Simulation summary

PBEsol+DMFT gives FeSi-type manganese monosilicide (MnSi) (+1.5% biaxial strain in the (001) plane) an electronic heat capacity coefficient γ of 14.134 mJ/(mol K²). As measured, unstrained MnSi (B20, P213) has a Sommerfeld coefficient of 36.8 mJ/(mol K²) (polycrystal, magnetically ordered state, zero field, relaxation calorimetry).
PBEsol+DMFT gives Ti₄ReSe₈ (C2/m) an electronic heat capacity coefficient γ of 18.30 mJ/(mol K²).
PBEsol+DMFT gives Co₃Si (Pmmn) an electronic heat capacity coefficient γ of 34.600 mJ/(mol K²).
PBEsol+DMFT predicts that niobium subcarbide (Nb2C) (Pnnm) has an electronic heat capacity coefficient γ of 3.453 mJ/(mol K²). Experimentally, Nb2C (orthorhombic) has a Sommerfeld coefficient of 0.84 mJ/(mol K²) (low-temperature specific heat).
PBEsol+DMFT predicts that tetragonal palladium monoxide (PdO) (P4₂/mmc) has an electronic heat capacity coefficient γ of 0.988 mJ/(mol K²).
PBEsol+DMFT predicts that NbIrGa5 (P4/mmm) has an electronic heat capacity coefficient γ of 8.134 mJ/(mol K²).
PBEsol+DMFT gives MgNi₅ (Cmmm) an electronic heat capacity coefficient γ of 67.14 mJ/(mol K²).
PBEsol+DMFT gives Ti₂Co (I4/mmm) (at 4 GPa) an electronic heat capacity coefficient γ of 9.381 mJ/(mol K²). When Ti2Co (Fd-3m) is measured, the Sommerfeld coefficient is 5.85 mJ/(mol K²) (by heat capacity, on a single crystal).
PBEsol+DMFT gives VPt₄Se₈Te₂ (P3m1) an electronic heat capacity coefficient γ of 57.46 mJ/(mol K²).
PBEsol+DMFT gives a thin (10-11)-oriented layer of Ni₂AuIn₄ (about 7 Å thick (on the ordered crystal's own axes), with Sn for the outermost In) an electronic heat capacity coefficient γ of 9.863 mJ/(mol K²).
PBEsol+DMFT predicts that Pt₄NiAg (P4/mmm) has an electronic heat capacity coefficient γ of 27.570 mJ/(mol K²).
PBEsol+DMFT gives α-Sr2VO4 (I4/mmm) (-0.5% biaxial strain in the (100) plane) an electronic heat capacity coefficient γ of 34.503 mJ/(mol K²).